Computed values

YRhPO [P4/nmm], (100) surface, 7.8 Å film by PBEsol+DMFT → Sommerfeld coefficient 2.260 mJ/(mol K²)
TiRhPdIn [#216] by r²SCAN → energy above the convex hull 49 meV atom⁻¹, cohesive energy per atom 4.81 eV atom⁻¹, D(E_F) 0.82 per eV per atom, bare linear specific-heat coefficient γ_b 7.72 mJ/(mol K²), ρ 9.66 g/cm^3
Mn(N2H5)2(SO4)2 [P-1] by r²SCAN+U+rVV10 → 50 K vibrational entropy 25 J/(mol K), 100 K vibrational entropy 85 J/(mol K), 200 K vibrational entropy 205 J/(mol K), 298 K vibrational entropy 305 J/(mol K), 600 K vibrational entropy 545 J/(mol K), 1000 K vibrational entropy 778 J/(mol K)
Ru3ZnAl4 [#47] by PBEsol+DMFT → Sommerfeld coefficient 6.776 mJ/(mol K²)
Te [#152] by PET-OMAD-S (machine-learned potential) → lowest optical-branch frequency at the BZ center (negative for an imaginary mode) 78.98 cm^-1, coefficient of linear expansion at 300 K averaged over the three principal axes -4.101 ×10⁻⁶ K⁻¹, in-plane (⊥ c) coefficient of linear thermal expansion at 300 K 8.942 ×10⁻⁶ K⁻¹, CTE ∥ c at 300 K -30.19 ×10⁻⁶ K⁻¹, Grüneisen coefficient at a temperature of 300 K -0.283, isobaric heat capacity at 300 K 24.55 J/(mol K) [expt.: linear thermal expansion coefficient 16.8 10⁻⁶/K (A8, 313 K), linear thermal expansion coefficient 27.2 10⁻⁶/K (A8, in the basal plane), linear thermal expansion coefficient -1.6 10⁻⁶/K (trigonal, single crystal, along c, 293 to 373 K), Grüneisen parameter 1.28 (298 K), heat capacity 25.7 J/(mol K) (293 K)]
MgPd14Cu [#38] by r²SCAN → energy above the convex hull 27 meV atom⁻¹, cohesive energy per atom 4.06 eV atom⁻¹, D(E_F) 1.04 per eV per atom, bare linear specific-heat coefficient γ_b 39.4 mJ/(mol K²), ρ 11.05 g/cm^3
V3Cr7 [#12] by r²SCAN → energy above the convex hull 30 meV atom⁻¹, cohesive energy per atom 3.81 eV atom⁻¹, D(E_F) 0.66 per eV per atom, bare linear specific-heat coefficient γ_b 15.5 mJ/(mol K²), ρ 6.68 g/cm^3
Zr4Ni2Ga5 [P2/m] by r²SCAN → energy above the convex hull 127 meV atom⁻¹, cohesive energy per atom 4.77 eV atom⁻¹, D(E_F) 0.48 per eV per atom, bare linear specific-heat coefficient γ_b 12.5 mJ/(mol K²), ρ 7.28 g/cm^3
La3Ir8Sn [R3m] by r²SCAN → energy above the convex hull 83 meV atom⁻¹, cohesive energy per atom 6.55 eV atom⁻¹, D(E_F) 0.97 per eV per atom, bare linear specific-heat coefficient γ_b 27.5 mJ/(mol K²), ρ 15.3 g/cm^3, DFT+SOC formation energy -0.549 eV atom⁻¹
Co2TaSi2 [I4/mmm] by PBEsol+DMFT → Sommerfeld coefficient 5.940 mJ/(mol K²)
amorphous Cu31Zr27Zn26Si16 by r²SCAN (remark: a learned potential made the glass; some cells are partly ordered) → vibrational entropy S_vib at 300 K 4.05 k_B per atom, phonon zero-point energy 32.3 meV atom⁻¹
InNiSb (110) surface [#216], film thickness 8.7 Å by PBEsol+DMFT → Sommerfeld coefficient 3.072 mJ/(mol K²)
La3Pd2Ag4 [#12] by r²SCAN → energy above the convex hull 39 meV atom⁻¹, cohesive energy per atom 3.98 eV atom⁻¹, D(E_F) 0.63 per eV per atom, bare linear specific-heat coefficient γ_b 13.32 mJ/(mol K²), ρ 8.20 g/cm^3
HfRh2Sn2 [Pmmn] by r²SCAN → energy above the convex hull 21 meV atom⁻¹, cohesive energy per atom 5.45 eV atom⁻¹, D(E_F) 0.41 per eV per atom, bare linear specific-heat coefficient γ_b 4.90 mJ/(mol K²), ρ 10.65 g/cm^3, DFT+SOC formation energy -0.690 eV atom⁻¹
U3Ni2P4 [C2/m] by r²SCAN → energy above the convex hull 86 meV atom⁻¹, cohesive energy per atom 5.40 eV atom⁻¹, D(E_F) 0.73 per eV per atom, bare linear specific-heat coefficient γ_b 15.57 mJ/(mol K²), ρ 9.86 g/cm^3, DFT+SOC formation energy -1.053 eV atom⁻¹
SrFeB [P4/nmm], (100) surface, 5.5 Å film by PBEsol+DMFT → Sommerfeld coefficient 25.977 mJ/(mol K²)
ordered Hf0.5Zr0.5RuSb [#115] by PBEsol+DMFT → Sommerfeld coefficient 9.633 mJ/(mol K²)
Cu5Cr2O10 [#2] by r²SCAN+U → energy above the convex hull 67 meV atom⁻¹, D(E_F) 0.14 per eV per atom, bare linear specific-heat coefficient γ_b 5.4 mJ/(mol K²), ρ 4.76 g/cm^3
Gd6C3Cl5 [#12] by r²SCAN → energy above the convex hull 0.0 meV atom⁻¹, cohesive energy per atom 5.43 eV atom⁻¹, D(E_F) 0.11 per eV per atom, bare linear specific-heat coefficient γ_b 3.5 mJ/(mol K²), ρ 6.20 g/cm^3
LaMg6Ag [R-3m] by r²SCAN → energy above the convex hull 84 meV atom⁻¹, cohesive energy per atom 2.20 eV atom⁻¹, D(E_F) 0.48 per eV per atom, bare linear specific-heat coefficient γ_b 9.04 mJ/(mol K²), ρ 3.37 g/cm^3
Au5Sn with 8 of 20 Au atoms replaced by Pd and 2 of 4 Sn atoms by Bi by r²SCAN → ΔV/V on formation from the elements -7.46 %, enthalpy of formation from the elements -0.162 eV/atom, E_hull (compound itself excluded from the hull) 0.069 eV/atom
ordered TbNi3In0.5Al4.5 [#191], element: In by r²SCAN, harmonic, at constant volume → lattice specific heat at 298 K in the harmonic approximation (r2SCAN) 201.6 J/(mol K)
ScCuGa2 [#62] by r²SCAN → energy above the convex hull 0.0 meV atom⁻¹, cohesive energy per atom 3.91 eV atom⁻¹, D(E_F) 0.36 per eV per atom, bare linear specific-heat coefficient γ_b 3.44 mJ/(mol K²), ρ 6.47 g/cm^3
HfFeSb [P63mc] by PBEsol+DMFT → Sommerfeld coefficient 13.812 mJ/(mol K²)
TlHgCl3 [#62] by r²SCAN+rVV10 → isochoric heat capacity C_V at T = 50 K 69.0 J/(mol K), isochoric heat capacity C_V at T = 100 K 99.5 J/(mol K), isochoric heat capacity C_V at T = 200 K 116.5 J/(mol K), isochoric heat capacity C_V at T = 298 K 121.0 J/(mol K), isochoric heat capacity C_V at T = 600 K 123.5 J/(mol K), isochoric heat capacity C_V at T = 1000 K 124.5 J/(mol K)
Ti3Ta3Sn2 [#155] by r²SCAN → energy above the convex hull 64 meV atom⁻¹, cohesive energy per atom 5.75 eV atom⁻¹, D(E_F) 1.24 per eV per atom, bare linear specific-heat coefficient γ_b 23.44 mJ/(mol K²), ρ 10.53 g/cm^3, DFT+SOC formation energy -0.195 eV atom⁻¹
BaErAgS3 [C2/m] by r²SCAN → isochoric heat capacity C_V at T = 50 K 57.0 J/(mol K), isochoric heat capacity C_V at T = 100 K 100.8 J/(mol K), isochoric heat capacity C_V at T = 200 K 133.2 J/(mol K), isochoric heat capacity C_V at T = 298 K 141.6 J/(mol K), isochoric heat capacity C_V at T = 600 K 147.6 J/(mol K), isochoric heat capacity C_V at T = 1000 K 148.8 J/(mol K)
Zr12In3Sb [#47] by r²SCAN → energy above the convex hull 38 meV atom⁻¹, cohesive energy per atom 5.21 eV atom⁻¹, D(E_F) 0.96 per eV per atom, bare linear specific-heat coefficient γ_b 36.3 mJ/(mol K²), ρ 7.22 g/cm^3, DFT+SOC formation energy -0.331 eV atom⁻¹
NbAl [#194] by GGA-PBEsol → third-law entropy at 298.15 K 56.80 J/(mol K)
Ba8Pt5 [#38] by r²SCAN → energy above the convex hull 47 meV atom⁻¹, cohesive energy per atom 4.17 eV atom⁻¹, D(E_F) 0.45 per eV per atom, bare linear specific-heat coefficient γ_b 13.7 mJ/(mol K²), ρ 7.56 g/cm^3, DFT+SOC formation energy -0.675 eV atom⁻¹
Ba2SrSeO6 [#225] by r²SCAN → lowest optical-branch frequency at the BZ center (negative for an imaginary mode) 57.79 cm^-1, coefficient of linear expansion at 300 K averaged over the three principal axes 10.52 ×10⁻⁶ K⁻¹, Grüneisen coefficient at a temperature of 300 K 1.657, isobaric heat capacity at 300 K 202.0 J/(mol K), third-law entropy at 298.15 K 242.0 J/(mol K)
NiPt [#141] by r²SCAN → energy above the convex hull 39 meV atom⁻¹, cohesive energy per atom 5.26 eV atom⁻¹, D(E_F) 1.05 per eV per atom, bare linear specific-heat coefficient γ_b 4.94 mJ/(mol K²), ρ 16.03 g/cm^3, DFT+SOC formation energy -0.088 eV atom⁻¹ [expt.: NiPt (P4/mmm): formation enthalpy -19 kJ/mol (298 K, calorimetry); Pt0.5Ni0.5 (alloy, disordered fcc, Fm-3m): Sommerfeld coefficient 12.81 mJ/(mol K²) (polycrystal, disordered, low-temperature specific heat)]